DFT results

Calculations on Mo2Fe3Si (P63/mmc) with r²SCAN yield an average Bader volume of Mo of 14.8 Å^3, an average Bader volume of Fe of 11.1 Å^3 and an average Bader volume of Si of 13.3 Å^3.

With r²SCAN, we obtain for CuIrCoSi (#216) an E_form of -0.28 eV/atom.

Calculations on the (010) surface of TmNiGa4 (Cmcm) (ending in half a plane of Ga over Ga) with r²SCAN yield an E_surf of 1.20 J/m2.

With r2SCAN+rVV10, we obtain for PaInTl₂S₅ (#36) a mean atomic volume of 26.7 Å³/atom.

With r²SCAN, we obtain for AlTi2O5 (Cmcm) a spontaneous magnetization of 0.13 T and a spin polarization at EF of 100 %.

With r2SCAN+D3, we obtain for BaMn2P2 (I4/mmm) an E_form of -1.07 eV/atom.

With r2SCAN with HSE06 band edges, we obtain for N on the O site in monoclinic TaLaO₄ (4e Wyckoff site, (x, y, z) = (0.33, 0.67, 0.95)) a zero-phonon energy for electron capture at a centre of charge 0 of 3.19 eV, an avg. phonon energy (e⁻ capture at q = 0) of 51 meV and a luminescence band maximum for radiative capture of an electron by the defect with charge 0 of 2.08 eV.

With r2SCAN+rVV10, we obtain for K4AgU3S8 (R-3m) a DOS-weighted average of E − EF over occupied U 5f states of -0.95 eV, a S 3p orbital occupancy per atom of 4.7 and a DOS-weighted average of E − EF over occupied S 3p states of -3.39 eV.

Calculations on Li6V2OF11 (P1) with r2SCAN+U yield an E_form of -3.12 eV/atom.

Calculations on the 119Sn Mössbauer resonance in SnFeHf (#189) with r²SCAN yield a Sn Mössbauer shift δ (w.r.t. CaSnO₃ or SnO₂) of 1.52 mm/s, a Mössbauer quadrupole splitting of tin of -0.76 mm/s and a principal EFG component Vzz at the Sn site of 9.04 ×10²¹ V/m².

Calculations on Sc6GaN6 (I4/mmm) with r²SCAN yield an E_form of -1.91 eV/atom.

Calculations on AlB₄N₅ (#82) (under uniaxial strain of -1.5% in the [001] direction) with TASK (remark: doubtful) yield an electron effective mass of 0.44 m_0.

With HSE06, we obtain for A15 SnNb₃ (#223) an electronic density of states near the Fermi level (within about 0.2 eV) of 1.241 states/eV per atom.

With r2SCAN+rVV10, we obtain for UCdTl₂S₄ (#10) an E_hull of 25 meV atom⁻¹, an E_coh of 4.08 eV/atom, a calculated density of 7.30 g cm⁻³ and a formation energy E_f calculated with spin–orbit coupling (SOC) of -0.999 eV/atom.

Calculations on RuLi₄SiO₆ (#5) with r²SCAN yield a μ_Ru of 1.16 Bohr magnetons.

Calculations on a (100) slab of Zn₃PtCa₃ (#12) (Ca termination above Zn) with r²SCAN yield a mean tensile surface stress (τ11 + τ22)/2 of 0.1 N/m.

Calculations on K₅RbO₃ (#12) with r2SCAN+rVV10 yield an E_hull of 91 meV atom⁻¹, an E_coh of 2.66 eV/atom and a calculated density of 2.36 g cm⁻³.

Calculations on RuV₁₂Si₃ (#47) with r²SCAN yield a worst-axis resistivity scaling figure of merit ρ0 × λ of 22.0 ×10⁻¹⁶ Ω m².

With PBEsol, we obtain for Ca₂OPo (#129) a bulk modulus K of 52 GPa.

With PET-OMat-S (machine-learned potential), we obtain for Sc2TiAl (Fm-3m) an E_form of -0.15 eV/atom.

With rVV10, we obtain for C₉H₈ClNO₃ (#2) (under 1.5 GPa) an electron effective mass of 2.51 m_0.

Calculations on monolayer WSSe stacked on monolayer phosphorene with r2SCAN+rVV10 yield a binding energy per unit area of 18.8 meV/Å^2, an interface spacing of 3.52 angstrom and an interface dipole (ID) of -0.0851 eV.

Calculations on Rh₂Na₂GeS₆ (#12) with r²SCAN yield an E_form of -0.84 eV/atom.

Calculations on C on the O site in Ba₃SiO₅ (#140) (16l site at (0.13, 0.63, 0.34), under the defect's most favorable growth conditions) with r2SCAN with HSE06 band edges yield a formation energy (charge 0, Fermi level at VBM) of 3.40 eV and a formation energy (charge -1, Fermi level at VBM) of 5.76 eV.

With r2SCAN shifted to the HSE06 gap, we obtain for NaUO₆As (#2) a refractive index n for 589 nm light polarised at 29° to the c axis of 1.71, a refractive index at 589 nm in a direction 31° from the b axis of 1.75 and a refractive index at 589 nm for light polarized at 59° to a of 1.77.

With HSE06, we obtain for C on the O site in AgBi₃O₁₀P₂ (#1) (1a site at (0.21, 0.51, 0.73)) (remark: further charges may be stable) a (0/-2) CTL above the VBM of 1.46 eV and a (0/-2) CTL below the CBM of 2.26 eV.

Calculations on Ag2MoO4 (Fd-3m) with HSE06 yield a calculated smallest valence-to-conduction band separation at the same k-point of 3.59 eV and a calculated Eg^SOC of 3.51 eV. When Ag2MoO4 (Fd-3m) is measured, the optical gap is 3.38 eV (the highest of five samples, the lowest being 3.30 eV, at an unstated temperature, by diffuse reflectance, on a powder).

Calculations on Pd₄BaSi₄ (#87) with r²SCAN yield a principal EFG component Vzz at the Ba site of 12.8 ×10²¹ V/m², a (Vxx − Vyy)/Vzz at the Ba site of 0.00, a magnitude of the Ba quadrupole coupling constant of 72.9 MHz, a highest ν_NQR(Ba) of 36.4 MHz, a principal EFG component Vzz at the Pd site of 7.48 ×10²¹ V/m² and a (Vxx − Vyy)/Vzz at the Pd site of 0.22.

Calculations on Au₇Mg₃ (#12) with r²SCAN yield an interband ε2 at 3 eV of 6.1 and an interband ε2 at 5 eV of 4.3.

With r2SCAN with HSE06 band edges, we obtain for Mo on the vanadium site in VZnAgO₄ (#82) (remark: further charges may be stable) an emission FWHM at 300 K for hole capture in charge state 0 of 0.59 eV.

With r²SCAN, we obtain for a neutral O vacancy defect in YAG (Al₅Y₃O₁₂) (#230) (oxygen-rich environment) a defect formation energy of 6.97 eV.

With r2SCAN+rVV10, we obtain for Pt(110) grown on cubic GaN(110) (remark: this method failed a lab check: work of separation) a work of separation per unit area of 2.42 J/m2.